First-principles data

Q: What does r2SCAN+U give for orthorhombic BeMnAlO4 in Pnma, No. 62?
A: The maximum local magnetic moment is 3.49 μ_B.

Q: What does an estimate of Eu²⁺'s light (r2SCAN+U ΔSCF and a learned potential's force constants) give for monoclinic SrAl2S4 in P21, No. 4?
A: The predicted Stokes shift ΔS for Eu²⁺ is 0.18 eV and the estimated spectral width of the luminescence band of divalent europium at 300 K is 168 meV.

Task: estimate the DFT-PBE result for cubic SrLaIr(110) in F-43m, No. 216.
Answer: specific surface energy 0.58 J m⁻²

Q: What does LDA against the same mixture give for hexagonal KLi2Be3P3 in P63/mmc, No. 194 (compare: mixture)?
A: The energy above the competing phase assemblage in the local-density approximation is 36 meV atom⁻¹.

Q: What does r2SCAN+rVV10 give for trigonal Ca7N in P-3m1, No. 164?
A: The average volume per atom is 34.5 Å³/atom.

Task: estimate the PBEsol+DMFT at 600 K with a fixed double counting, paramagnetic result for CoRh2Zn in Fm-3m (double counting: fixed, kelvin: 600).
Answer: paramagnetic DMFT band gap 0.0 eV, largest long-lived local moment along one axis in paramagnetic DMFT 1.9 μ_B and largest unscreened (instantaneous) local moment along one axis within DMFT 2.08 μ_B

Task: estimate the DFT-PBEsol result for orthorhombic MoGaGe in Fdd2, No. 43.
Answer: logarithmic average phonon frequency ω_log 19.2 meV, defect-free London length λL 66 nm, ξ0 (clean limit) 2335 nm and λ × mean-squared phonon energy 163 meV²

Task: estimate the DFT-r2SCAN result for Th4C3N in Pm-3m.
Answer: calculated density 10.75 g cm⁻³, cohesive energy per atom 7.19 eV per atom and density of states at the Fermi level 0.39 per eV per atom

Q: What does DFT-PBE give for Sr3Sc4O9 in R3?
A: The formation energy per atom is -3.23 eV per atom.

Experiment gives SrLaMnO4 (alloy, I4/mmm) an ordered moment of 3.06 μB (for Mn, polarized neutron scattering).
Q: What does r2SCAN+U+rVV10 give for orthorhombic SrLaMnO4 in Cmmm, No. 65 (remark: the magnetic order is undecided)?
A: The maximum local magnetic moment is 3.62 μ_B, the μ0M is 0.49 T, the absolute spin polarisation at the Fermi level is 100 % and the ferromagnetic stabilization energy relative to the lowest competing magnetic order is 0.0 meV per magnetic atom.

Q: What does DFT-PBEsol give for cubic HfC in Fm-3m, No. 225 (in the TiC lattice)?
A: The mean nearest-neighbour distance is 2.147 Å and the average distance from the Hf site to its 6 nearest neighbors is 2.147 Å.

Q: What does DFT-r2SCAN give for monoclinic Sn2SiSe4 in Pc, No. 7?
A: The average volume per atom is 30.9 Å³/atom.

Task: estimate the HSE06 with spin-orbit coupling result for rhombohedral ordered Ga0.5Al0.5Te in R3m, No. 160.
Answer: single-axis share of the spin texture at the conduction band minimum in HSE06 89 %, CBM spin splitting (HSE06) 6 meV, Eg (HSE06+SOC) 1.31 eV, single-axis spin fraction at the valence band edge in HSE06 50 %, HSE06 spin splitting at the valence band maximum 3 meV and Rashba parameter at the conduction band minimum (HSE06) 0.37 eV Å

Task: estimate the PBEsol, from the optical spectrum result for Cr3Si-type Zr3Hg (wavelength: 633, thickness: 10).
Answer: Drude plasma frequency 3.70 eV

Q: What does PBE+D3(BJ) give for a two-dimensional (2D) nanosheet of monoclinic SnGeS2Se2 in Pm, No. 6 (2-layer slab)?
A: The cleavage energy is 0.37 J m⁻².

Q: What does PET-MAD-S 1.6 (machine-learned potential) give for tetragonal ZrTiHf2N4 in I-4m2, No. 119?
A: The average volume per atom is 11.3 Å³/atom.

Q: What does DFT-PBE give for hexagonal Sc2FeO3S in P-6m2, No. 187 (ferromagnetic (10-10) sheets with alternating magnetization)?
A: The maximum site-projected spin moment is 3.341 μ_B.

Task: estimate the DFT-r2SCAN result for Ta5Ni2Ge3 in C2/m.
Answer: formation energy per atom -0.26 eV per atom

Task: estimate the r2SCAN+U result for rhombohedral HgCr2O7 in R-3c, No. 167.
Answer: average volume per atom 18.1 Å³/atom

Task: estimate the DFT-PBEsol result for hexagonal ScNbB4 in P6/mmm, No. 191.
Answer: formation energy per atom -0.95 eV per atom

Q: What does DFT-r2SCAN give for rhombohedral K2CaC2O6 in R-3m, No. 166 (+3% equibiaxial strain in (0001))?
A: The me* is 0.93 m₀.

Task: estimate the DFT-r2SCAN result for MgBeSi in P4/nmm.
Answer: average volume per atom 14.9 Å³/atom

Measurements on Na3YCl6 (P21/c) find a volume of 25.23 Å³/atom (293 K, diffraction).
Task: estimate the DFT-r2SCAN result for monoclinic Na3YCl6 in P21/c.
Answer: average volume per atom 25.0 Å³/atom

Q: What does PBE+U linear response, Monte Carlo give for tetragonal CsCuF3 in I4/mcm, No. 140 (transition: Néel)?
A: The AFM transition temperature T_N from linear-response Jij is 70 K.